The electron affinity of the iridium atom is 151 kJ/mol. Platinum has an electron affinity of 205 kJ/mol. Gold has an electron affinity of 223 kJ/mol. The electron affinity of mercury is not positive, as its atom forms no stable anion. The electron affinity of the thallium atom is 31 kJ/mol. Lead's electron affinity is 34 kJ/mol.